Electron affinity
- hafnium: 17 kJ/mol
- sulfur: 200 kJ/mol
- fluorine: 328 kJ/mol
- osmium: 104 kJ/mol
- barium: 14 kJ/mol
- strontium: 5.0 kJ/mol